Calculated properties

1. trigonal Ge3S2Se2Te2 [P3m1]: TM (remark: doubtful: it includes the strain energy of another functional's geometry) E_f -0.15 eV per atom
2. alpha-yttrium disilicate [P-1]: r2SCAN atomic volume 11.9 Å3/atom [observed: volume 11.89 Å³/atom (diffraction)]
3. orthorhombic aluminum antimonate (AlSbO4) [Cmmm], temperature: 300: r2SCAN κ_ph ∥ c (300 K, BTE, r2SCAN) 57.86 W m⁻¹ K⁻¹
4. monoclinic EuGe2O5 [C2/c]: r2SCAN density of states at the Fermi energy 0.42 per eV per atom
5. HfMn2Al5 [I4/mmm]: PBEsol density ρ 5.979 g/cm3, mean nearest-neighbour (NN) spacing 2.579 angstrom, a 3.921 angstrom, c-axis lattice parameter 15.29 angstrom, average Hf-site bond length (12 nearest neighbors) 2.869 angstrom
6. spinel ZnSc2O4: r2SCAN zz component of the Zn electric-field-gradient tensor in its principal axis system 0.00 ×10²¹ V/m², zz component of the Sc electric-field-gradient tensor in its principal axis system -0.73 ×10²¹ V/m², EFG asymmetry parameter η at the Sc site 0.00, magnitude of the Sc quadrupole coupling constant 3.90 MHz, frequency of the uppermost Sc NQR line 0.836 MHz, zz component of the O electric-field-gradient tensor in its principal axis system 4.42 ×10²¹ V/m²
7. monoclinic bismuth dioxide (BiO2) [C2/c]: LDA bulk modulus B_0 125 GPa
8. monoclinic Sr2LaSbO6 [P21/c]: r2SCAN n(La 5d) per atom summed over filled states 1.3, occupied La 5d band center relative to the valence band maximum -2.14 eV, n(La 4f) per atom summed over filled states 0.3, occupied La 4f band center relative to the valence band maximum -1.14 eV, n(Sb 5s) per atom summed over filled states 0.7, occupied Sb 5s band center relative to the valence band maximum -6.87 eV
9. triclinic Sr4PtZr3O12 [P-1]: r2SCAN elastic stiffness constant C45 -0.5 GPa, elastic stiffness constant C46 3.0 GPa, elastic stiffness constant C56 2.7 GPa
10. 2H-gallium(II) sulfide, holes in the valence band: HSE06 with spin–orbit coupling thermoelectric power (TEP) at 900 K with doping of 1e+18 per cubic centimetre 622 μV K⁻¹, thermoelectric power (TEP) at 900 K with doping of 1e+19 per cubic centimetre 424 μV K⁻¹, thermoelectric power (TEP) at 900 K with doping of 1e+20 per cubic centimetre 228 μV K⁻¹
11. monoclinic molybdenum diphosphide (MoP2) [C2/m]: HSE06 softest optical mode frequency at q = 0 (negative if unstable) 193.7 cm^-1
12. marcasite-type ruthenium diphosphide [Pnnm], for T = 600 K: r2SCAN cubic force at classical thermal amplitudes (% of harmonic) 16, four-phonon scattering as a percentage of all scattering of heat-carrying phonons 4, coherences' conductivity κ_C as a percentage of total lattice thermal conductivity 1
13. monoclinic La3Au2In4 [C2/m]: r2SCAN bulk modulus B_0 66 GPa
14. orthorhombic Ca3GaAs3 [Pnma]: r²SCAN with spin–orbit coupling (remark: The undoped crystal's own electrons and holes change the coefficient by 10 μV/K or more up to 10¹⁹ per cm³ at 900 K, and the second set's often at heavier doping and lower temperature too. Those values hang on the gap, and on giving electrons and holes the same relaxation time. r2SCAN usually makes a gap too narrow. HSE06 gives these bands a gap of 0.95 eV) electrical conductivity per relaxation time σ/τ of the undoped material at 600 K 0.0069 ×10¹⁸ per Ω m s, electrical conductivity per relaxation time σ/τ of the undoped material at 900 K 0.12 ×10¹⁸ per Ω m s
15. rhombohedral CdHf(BO3)2 [R-3]: HSE06 theoretical band gap 5.72 eV
16. monoclinic C6H8Cl2N4O8 [P21/c]: r²SCAN+rVV10 E(VB) − E(VB−1) 0.00 eV
17. monoclinic NaLa2NpO6 [P21/c]: r²SCAN+U mean Bader charge on sodium atoms 0.88 e, mean Bader charge on lanthanum atoms 2.14 e, mean Bader charge on neptunium atoms 2.62 e, mean Bader charge on oxygen atoms -1.30 e
18. rhombohedral Sr7CaPt2O12 [R32]: r2SCAN rms atomic displacement of strontium per Cartesian direction at 298 K 0.077 angstrom, rms atomic displacement of calcium per Cartesian direction at 298 K 0.075 angstrom, rms atomic displacement of platinum per Cartesian direction at 298 K 0.056 angstrom, rms atomic displacement of oxygen per Cartesian direction at 298 K 0.083 angstrom
19. monoclinic IrSi3As3 [P21]: r2SCAN theoretical band gap 1.00 eV [observed: IrSi3As3 (Cm): band gap 1.2 eV (powder, diffuse reflectance)]
20. monoclinic CsCdRuBr6 [C2]: r²SCAN+rVV10 conduction-band density-of-states effective mass 6.7 m₀, effective density of states for electrons at T = 300 K 4.3e+20 cm^-3, gap to the next-higher conduction band in the same spin channel 0.00 eV, ΔE from CBM to opposite-spin CBM 1.15 eV, effective hole mass 12 m₀, density-of-states mass m_d* for holes 8.7 m₀
21. triclinic KCu2SnF8 [P-1]: r2SCAN magnetic moment on the copper atom 0.42 μB
22. rhombohedral Cu4SnP10 [R3m]: r²SCAN shifted to the HSE06 gap n(0) 3.59, optical permittivity ε_opt 12.9, refractive index n (λ = 589 nm) 4.46, optical anisotropy Δn in the long-wavelength limit 0.055, Δn(589 nm) 0.246, photon energy at which the direct absorption coefficient reaches 1 μm⁻¹ 1.69 eV
23. rhombohedral Ta2GaC [R3m]: r2SCAN imaginary part of the interband dielectric function at 3 eV 15, imaginary part of the interband dielectric function at 5 eV 11
24. (001) orthorhombic Y5In2O2 surface [Imma]: r2SCAN E_surf 0.98 J/m2